Computed values

DFT-r2SCAN predicts that cubic PtBi<sub>2</sub> has a λ<sub>e</sub>-ph of 0.23, a relative contribution of the three lowest phonon branches to λ of 19 %, a superconducting T<sub>c</sub> of 0.00 K, a superconducting critical temperature T<sub>c</sub> (anisotropic calculation) of 0.00 K, an electronic heat capacity coefficient renormalised by electron-phonon coupling of 2.4 mJ/(K² mol of formula units) and a N(E<sub>F</sub>) for both spins of 0.28 per eV per atom. In experiments on it, the superconducting temperature is 0.15 K (β) and the Sommerfeld coefficient is 2.001 mJ/(mol K²) (by relaxation calorimetry, on a single crystal).